DFT results

With MACE-MPA-0+D3(BJ) (machine-learned potential), we obtain for PtS2 (R-3m, rhombohedral) a cell volume per atom of 18 Å3/atom. When PtS2 (P-3m1) is measured, the volume is 18.26 Å³/atom (diffraction).

With PET-MAD-S 1.6+D3(BJ) (machine-learned potential), we obtain for SnPtS2Se2 (C2/m, monoclinic) (-1.6% uniaxial strain parallel to [001]) a lowest ω_opt(Γ) (< 0 if imaginary) of 87.59 1/cm.

Calculations on ThIBr3 (C2/m) with r²SCAN+rVV10 yield a theoretical smallest same-k valence-to-conduction gap with SOC of 3.16 eV.

With r2SCAN, we obtain for Cu3Ag (C2/m, monoclinic) a Cu 3d PDOS at EF (states/eV/Cu atom) of 0.089 and an Ag 4d PDOS at EF (states/eV/Ag atom) of 0.044.

Calculations on AcBN2 (P-1) with r2SCAN yield a convex hull distance ΔE_hull of 0.0 meV/atom, an atomization energy per atom of 6.32 eV per atom, a ρ_calc of 7.90 g/cm³ and a ΔEf with SOC of -1.491 eV per atom.

With r2SCAN, we obtain for Na3Y(CO3)3 (Ama2) a Frohlich constant for electrons of 3.81, an electron-polaron binding energy Eb of 224 meV, a conduction-band polaron mass of 1.9 m₀, a hole Fröhlich parameter αh of 7.72 and an average longitudinal optical (LO) phonon energy of 56 meV.

Calculations on the (101) surface of ZrS3 (P2_1/m, monoclinic) (S-terminated, with ZrS, S and S beneath, from the bulk band edges) with HSE06 yield a valence band maximum below the vacuum level of 6.3 eV.

With r2SCAN, we obtain for CsPtTeO6 (P312, trigonal) a closest Te–O contact distance of 1.95 angstrom, a closest Pt–O contact distance of 1.98 angstrom and a closest Cs–O contact distance of 3.06 angstrom.

With r2SCAN, we obtain for Zr5C3As2 (R-3m) a ħω_max of 71 meV.

With r2SCAN, we obtain for Yb2W2C3 (C2/m) an Yb 5d electron count per atom (filled states) of 1.9, an Yb 4f electron count per atom (filled states) of 13.5, an occupied Yb 4f band center relative to the Fermi level of -0.72 eV, a W 5d electron count per atom (filled states) of 4.7, an occupied W 5d band center relative to the Fermi level of -3.57 eV and a C 2p electron count per atom (filled states) of 3.2.

With r2SCAN, we obtain for the (11-1) surface of Ca2Pd2Ga (C2/c, monoclinic) (Ga-terminated, with Ca beneath) a work function of 3.1 eV.

Calculations on the (10-14) surface of Sn3Ta4O13 (R3m, rhombohedral) with r2SCAN yield a surface formation energy of 1.0 J/m2.

Calculations on Ca3Th2ZrN6 (C2/m) with r2SCAN yield an electron band mass of 0.43 m₀.

With MS0, we obtain for AgGaSe2 (P-4m2, tetragonal) (+1.6% uniaxial strain parallel to [110]) a cell volume per atom of 25 Å3/atom. Measurements on unstrained AgGaSe2 (I-42d) find a volume of 24.42 Å³/atom (diffraction).

Calculations on the P-3m1 SrMg2As2(10-11)/I4/mcm strontium disulfide (112) interface with r²SCAN+rVV10 yield a work of separation (WoS) of 0.70 J/m2, a shortest nearest-neighbour distance across the interface of 2.32 angstrom and an interface dipole of -0.14 eV.

With r²SCAN with HSE06 band edges, we obtain for a S-on-F substitution (SF) in SrZrF6 (Cmme, orthorhombic) (8m site at (0, 0.08, 0.15)) (remark: further charges may be stable) a ZPL of the conduction-band-to-defect transition (initial charge state 0) of 4.42 eV, a relaxation energy for electron capture in charge state 0 of 1.83 eV, an average vibrational quantum for electron capture by a centre of charge 0 of 42 meV, a S (Huang–Rhys, lower bound) for e⁻ capture at q = 0 of 43.9 and a photoluminescence peak energy for radiative recombination of a conduction-band electron with the defect in charge state 0 of 2.59 eV.

Calculations on Ba2YScTe5 (Cmc2_1, orthorhombic) with r²SCAN+rVV10 yield a band center ε_5s − E_VBM of occupied Te states of -10.24 eV, a Te 5p electron count per atom (filled states) of 5.0 and a band center ε_5p − E_VBM of occupied Te states of -1.86 eV.

Calculations on CsAgO2 (Cmcm, orthorhombic) with r2SCAN yield an effective electron mass in the c direction of 0.85 m₀ and an electron m* (∥ a) of 7.7 m₀.

Calculations on CaSc3O4 (R-3m, rhombohedral) with r2SCAN yield a magnetization M of 0.0 Bohr magnetons per atom.

Calculations on La2Co3NiP4 (P-4m2) with r2SCAN yield an elastic modulus c11 of 254 GPa, an elastic modulus c12 of 79.5 GPa, an elastic modulus c13 of 96.7 GPa, an elastic modulus c33 of 236 GPa, an elastic modulus c44 of 110 GPa and an elastic modulus c66 of 67.2 GPa.

Calculations on CaSi2B2O8 (P-1, triclinic) (300 K) with r2SCAN yield a median mean free path of heat-carrying phonons of 11 nm, a median group velocity vg of the heat carriers of 4.6 km/s and a κ-weighted median phonon relaxation time of 2.2 ps.

Calculations on KAsTeO6 (P312) with r2SCAN yield a heat of formation of -1.4 eV per atom.

With r2SCAN, we obtain for Sc4MgRh2Zn (R-3m) an interband contribution to ε2 at 0.5 eV of 74, an interband contribution to ε2 at 0.75 eV of 36, an interband contribution to ε2 at 1 eV of 26, an interband contribution to ε2 at 1.25 eV of 16, an interband contribution to ε2 at 1.5 eV of 9.7 and an interband contribution to ε2 at 2 eV of 8.8.

With r2SCAN, we obtain for HoMnFeGeC (C2/m) (remark: 4f moments left out) a maximum local moment m_max of 2.49 μB, a μ0M of 0.00 T, a magnitude of the spin polarisation P at the Fermi energy of 0.00 % and a magnetic energy difference ΔE = E_other − EFM (lowest-energy other order) of -108 meV per magnetic atom.

With r2SCAN, we obtain for Ba2CaO3 (P-3m1, trigonal) a band-gap shift per unit pressure of -30.5 meV/GPa, a theoretical hydrostatic deformation potential of the gap (dE_g/dlnV) of 2.55 eV, a theoretical direct band gap deformation potential ∂Eg,dir/∂ln V of 2.23 eV and a bulk modulus −V(∂P/∂V) of 83.7 GPa.

With r²SCAN+U shifted to the HSE06 gap, we obtain for Mn2CrO4 (P-1) a theoretical offset of the absorption onset above the band gap of 0.20 eV, a photon energy hν at the 10 per micron onset of direct absorption of 3.26 eV, an α_direct at λ = 589 nm of 0.00 per μm and an ideal PCE at 0.5 μm absorber thickness (direct transitions only) of 11.9 %.

With r2SCAN, we obtain for the (101) surface of La2Pd3Au4 (Fmmm, orthorhombic) a surface formation energy of 1.1 J/m2.

Calculations on the (110) surface of ScPd5Zn4 (P4/mmm, tetragonal) (4.5 Å thick layer) with HSE06 yield an electronic density of states near the Fermi level (within about 0.2 eV) of 0.391 states/eV per atom.

With r2SCAN, we obtain for a self-trapped hole (STH) in Ag3PSe4 (Pmn2_1, orthorhombic) (remark: no self-trapped carrier was found) a polaron binding energy of 0.00 eV.

With r2SCAN, we obtain for Ti6VRh5 (Cmmm) a compression modulus of 198 GPa.

With r²SCAN+rVV10 with HSE06 band edges, we obtain for an Al-on-Mg substitution (AlMg) in SrMg2As2 (P-3m1, trigonal) (in the growth environment that most promotes this defect) (remark: further charges may be stable) a formation energy in the +1 charge state with the Fermi level at the valence band maximum of -1.01 eV and a formation energy in the 0 charge state with the Fermi level at the valence band maximum of 0.91 eV.

With MACE-MPA-0 (machine-learned potential), we obtain for Co3Ge2Se2 (R-3m, rhombohedral) a cell volume per atom of 15 Å3/atom.